DFT results

HSE12s gives Ta2W4Nb (R-3m) a lowest optical phonon at the zone centre (negative if imaginary) of 134.0 cm⁻¹.

DFT-r2SCAN gives Al9WMo2 (Fmmm) a lowest optical phonon at the zone centre (negative if imaginary) of -69.29 cm⁻¹.

DFT-r2SCAN gives In4CsBr5 (I4/m) a lowest optical phonon at the zone centre (negative if imaginary) of -28.46 cm⁻¹, a mean electronic relative permittivity of 4.527 and a long-wavelength refractive index (mean over directions) of 2.128.

DFT-HSE06 predicts that GeZr3C3Sn (Amm2) has a lowest optical phonon at the zone centre (negative if imaginary) of 44.62 cm⁻¹.

DFT (LDA) gives Rh2HfSc2 (P-3m1) a lowest optical phonon at the zone centre (negative if imaginary) of 130.8 cm⁻¹.

DFT-r2SCAN gives B2 TiCo (Pm-3m) (+3% biaxial strain in the (110) plane, other dimensions held) a lowest optical phonon at the zone centre (negative if imaginary) of 211.3 cm⁻¹.

DFT-r2SCAN gives IrBaSiO6 (P312) (+1% uniaxial strain along [11-20]) a lowest optical phonon at the zone centre (negative if imaginary) of 87.12 cm⁻¹.

DFT-HSE06 predicts that rutile-type ZrO2 (P42/mnm) has a lowest optical phonon at the zone centre (negative if imaginary) of 128.9 cm⁻¹.

r²SCAN+rVV10 gives CuSn3O4 (Amm2) a lowest optical phonon at the zone centre (negative if imaginary) of 72.44 cm⁻¹.

DFT-PBEsol gives SnWHf (I4/mmm) a lowest optical phonon at the zone centre (negative if imaginary) of 66.08 cm⁻¹.

PET-MAD-S 1.6 (machine-learned potential) predicts that InAl5AsSb5 (P3m1) (+3% biaxial strain in the (11-20) plane) has a lowest optical phonon at the zone centre (negative if imaginary) of 31.34 cm⁻¹.

DFT-r2SCAN gives Zn3PdAg (C2/c) (at 2.5 GPa) a lowest optical phonon at the zone centre (negative if imaginary) of 47.84 cm⁻¹.

PET-OMAD-S (machine-learned potential) gives ordered Sr0.5Ca0.5LiSn (P-3m1) a lowest optical phonon at the zone centre (negative if imaginary) of 68.37 cm⁻¹.

rVV10 gives V2CoS6 (C2/m) a lowest optical phonon at the zone centre (negative if imaginary) of -87.05 cm⁻¹.

vdW-DF2 predicts that BiCdSrNa (F-43m) has a lowest optical phonon at the zone centre (negative if imaginary) of 41.14 cm⁻¹.

DFT-r2SCAN predicts that CaO2 (Immm) has a lowest optical phonon at the zone centre (negative if imaginary) of 235.4 cm⁻¹, a mean lattice thermal conductivity at 300 K of 13.53 W/(m K) and a mean lattice thermal conductivity at 300 K with a single isotope of each element of 13.67 W/(m K).

PET-MAD-S 1.6 (machine-learned potential) predicts that ZnCdMg4Se6 (P2/m) has a lowest optical phonon at the zone centre (negative if imaginary) of 42.38 cm⁻¹.

DFT-PBEsol gives Al2SiS (I-42d) (-2% uniaxial strain along [100]) a lowest optical phonon at the zone centre (negative if imaginary) of 106.7 cm⁻¹, a mean lattice thermal conductivity at 300 K of 20.66 W/(m K), a lattice thermal conductivity across the c axis at 300 K of 21.22 W/(m K), a lattice thermal conductivity along the c axis at 300 K of 19.54 W/(m K) and a mean lattice thermal conductivity at 300 K with a single isotope of each element of 20.79 W/(m K).

DFT-HSE06 gives GaAgTe2 (I-42d) (-1.5% biaxial strain in the (110) plane) a lowest optical phonon at the zone centre (negative if imaginary) of 30.54 cm⁻¹.

PET-OMat-S (machine-learned potential) predicts that ScPd6Te (P4/mmm) has a lowest optical phonon at the zone centre (negative if imaginary) of 60.19 cm⁻¹.

DFT-PBEsol predicts that SnSrO3 (R-3) has a lowest optical phonon at the zone centre (negative if imaginary) of 130.3 cm⁻¹, a mean lattice thermal conductivity at 300 K of 6.399 W/(m K), a lattice thermal conductivity across the c axis at 300 K of 6.883 W/(m K), a lattice thermal conductivity along the c axis at 300 K of 5.432 W/(m K) and a mean lattice thermal conductivity at 300 K with a single isotope of each element of 6.431 W/(m K). When SnSrO3 (Pnma) is measured, the thermal conductivity is 4.5 W/(m K) (polycrystal, 295 K).

DFT-r2SCAN predicts that In4Al3As2Bi5 (R3m) (on the lattice of In4Al3As2Sb5) has a lowest optical phonon at the zone centre (negative if imaginary) of 14.12 cm⁻¹.

DFT-r2SCAN predicts that Pd2CuSn4 (R-3m) (-1.6% biaxial strain in the (10-10) plane) has a lowest optical phonon at the zone centre (negative if imaginary) of 50.17 cm⁻¹.

DFT-r2SCAN gives ordered Sn0.25Ge0.375Si0.375 (Cmm2) a lowest optical phonon at the zone centre (negative if imaginary) of 68.99 cm⁻¹.